Simulation summary

PET-OMAD-S (machine-learned potential) predicts that SrCaPt3Zn (R3m, rhombohedral) (at 15 gigapascals) has a lowest optical phonon at the zone centre (negative if imaginary) of 83.67 cm⁻¹.
r2SCAN+U predicts that MnInGaO4 (Imma, orthorhombic) (at T = 600 K) has a cubic forces at classical thermal displacements percent of harmonic of 26, a four phonon percent of heat carrying phonons scattering of 9 and a tunnelling percent of conductivity of 6.
r2SCAN+rVV10 predicts that Cs2CeAcSe4 (P2/m) has a net magnetic moment of 0.0 μB per atom.
r2SCAN+rVV10 predicts that Y2GeSe (R-3m, rhombohedral) has a unscreened plasma energy of free electrons of 2.11 eV, a least unscreened plasma energy over polarisations of 1.91 eV, a lowest plasmon of 15.71 eV, a sunlight absorbed by an opaque piece of 61 %, a daylight through a 10 nm film of 43 % and a width of hyperbolic range of 0.00 eV.
r2SCAN+rVV10 with HSE06 band edges gives an arsenic dopant on a germanium site (As_Ge) in Sc2GeSe4 (Fd-3m, cubic) (remark: further charges may be stable) an emission width at 300 K (electron capture at charge +1) of 0.25 eV.
SevenNet-l3i5 (machine-learned potential) predicts that Hf2AlN (Immm) has a bulk modulus of 123 GPa.
HSE06 + spin-orbit coupling gives holes in Cu2In2Te3S (C2) a highest power factor over relaxation time (300 K) of 5.5 ×10¹⁰ W/(m K² s), a highest power factor over relaxation time (600 K) of 20 ×10¹⁰ W/(m K² s) and a highest power factor over relaxation time (900 K) of 39 ×10¹⁰ W/(m K² s).
r²SCAN predicts that Hf4BiAsP2 (P-6m2, hexagonal) has an electrons per atom (filled shells, As 4s) of 1.5, a band centre from the Fermi level (filled shells, As 4s) of -11.54 eV, an electrons per atom (filled shells, As 4p) of 3.8, a band centre from the Fermi level (filled shells, As 4p) of -3.53 eV, an electrons per atom (filled shells, P 3p) of 3.7 and a band centre from the Fermi level (filled shells, P 3p) of -4.59 eV.
r2SCAN+U predicts that Sr3NiOs2O9 (P-3m1, trigonal) (remark: has imaginary modes) has a most imaginary phonon frequency of -123 cm-1 and a highest phonon frequency of 819 cm-1.
r²SCAN predicts that Ruddlesden-Popper bilayer calcium ruthenate (1 0 0) has a surface energy of 0.9 J/m².
r²SCAN predicts that Ca3GaP3 (Pnma, orthorhombic) has an electron density of states mass of 0.58 m_e, an effective density of conduction states at 300 K of 1.1e+19 per cm³, a distance to the next conduction band of 0.03 eV, a hole mass of 0.53 m_e, a hole density of states mass of 0.69 m_e and an effective density of valence states at 300 K of 1.5e+19 per cm³.
r2SCAN with HSE06's shift predicts that amorphous phosphorus-tellurium-selenium (5 at.% P, 10 at.% Te and 85 at.% Se) (remark: a learned potential made the glass) has a refractive index at 1550 nm of 2.817.
LDA+U predicts that Sr2NiTaO6 (Fm-3m) (spins ferromagnetic) has a net magnetic moment of 0.1 μB per atom.
r²SCAN gives MgAuZnGa (R3m, rhombohedral) a resistivity times mean free path along worst axis of 16.3 ×10⁻¹⁶ Ω m².
r²SCAN gives YCoRu2C (P4/mmm, tetragonal) a field gradient Vzz (Y) of -2.23 ×10²¹ V/m², a field gradient's asymmetry (Y) of 0.00, a field gradient Vzz (Co) of -1.25 ×10²¹ V/m², a field gradient's asymmetry (Co) of 0.00, a quadrupole coupling size (Co) of 12.7 MHz and a highest NQR line (Co) of 2.73 MHz.
PET-OMat-S (machine-learned potential) gives Co3Ni (P63/mmc, hexagonal) a volume of 11 Å³ per atom.
r²SCAN predicts that Ni2TaGa (Fm-3m) has a net magnetic moment of 0.0 μB per atom.
r²SCAN gives Li3Sr2TaN4 (Pnnm, orthorhombic) a field gradient Vzz (Ta) of 16.8 ×10²¹ V/m², a field gradient's asymmetry (Ta) of 0.03, a quadrupole coupling size (Ta) of 1287 MHz and a highest NQR line (Ta) of 276 MHz.
r2SCAN+U gives the (110) surface of BaNiF4 (Cmc21) (ending in F over Ni, from the bulk band edges) a surface electron affinity of 2.1 eV.
PET-MAD-S 1.6 (machine-learned potential) gives Zn3NF3 (Pm-3m, cubic) a volume of 11 Å³ per atom.
r2SCAN+rVV10 gives C2H7N5O4 (P21/c) a hole mass (along a) of 5.3 m_e and a hole mass (normal to the ab plane) of 38 m_e.
PBE0 gives HfSiC2 (R3m, rhombohedral) a calculated smallest direct gap of 2.821 eV.
r2SCAN+U shifted to the HSE06 gap gives NiPdO3 (C2/c, monoclinic) a calculated onset above band gap of 0.11 eV, an onset of direct absorption at 10 per μm of 2.34 eV, a direct absorption at 589 nm of 7.8 per μm and an efficiency of an ideal solar cell 0.5 μm thick by direct absorption of 24.8 %.
r²SCAN predicts that Fe5Ni5Ir2 (C2/m, monoclinic) has a net magnetic moment of 1.7 μB per atom.
Experimentally, CaV2O6 (C2/m) has a = 10.049, b = 3.671, c = 7.033 Å (powder XRD, on the paper's own axes). MS2 gives calcium metavanadate (C2/m, monoclinic) a lattice constant a of 10.333 Å, a lattice constant b of 3.636 Å, a lattice constant c of 7.165 Å and a cell angle β of 102.60 degrees.
r²SCAN predicts that Ga3V8Mo4S24 (P1) has a hole mass (at 9° from a) of 18 m_e and a hole mass (at 8° from [1−11]) of 38 m_e.
HSE06 + spin-orbit coupling predicts that electron carriers in Ag2HgGeTeS3 (Cm, monoclinic) has a Seebeck coefficient at 600 K (doping 1e+18 per cm³) of -343 μV/K, a Seebeck coefficient at 600 K (doping 1e+19 per cm³) of -162 μV/K and a Seebeck coefficient at 600 K (doping 1e+20 per cm³) of -56 μV/K.
r²SCAN gives MgTi2Ir2CuGa2 (P-4m2) a shear modulus of 50.6 GPa, a Young's modulus of 138 GPa, a Poisson ratio of 0.37, a density of 10.2 g/cm³, a hydrostatic bulk modulus of 175 GPa and a universal anisotropy index of 4.3.
r²SCAN predicts that NaH2As3O9 (P-1, triclinic) has an elastic constant (C24) of 0.8 GPa, an elastic constant (C25) of -7.0 GPa, an elastic constant (C26) of -3.0 GPa, an elastic constant (C34) of -6.2 GPa, an elastic constant (C35) of 10.0 GPa and an elastic constant (C36) of -2.2 GPa.
r2SCAN+rVV10 gives RbCu2SbBr6 (R-3) a quadrupole coupling size (Cu) of 47.3 MHz, a highest NQR line (Cu) of 23.6 MHz, a field gradient Vzz (Sb) of -1.35 ×10²¹ V/m², a field gradient's asymmetry (Sb) of 0.00, a quadrupole coupling size (Sb) of 17.7 MHz and a highest NQR line (Sb) of 5.30 MHz.
r²SCAN gives BaPt4Cd (F-43m) (-2% biaxial strain in the (001) plane) a lowest optical phonon at the zone centre (negative if imaginary) of 57.43 cm⁻¹.
HSE predicts that HfZrNb4N2 (P21/m) (2 + 2 superlattice) has a calculated band gap of 0.0 eV.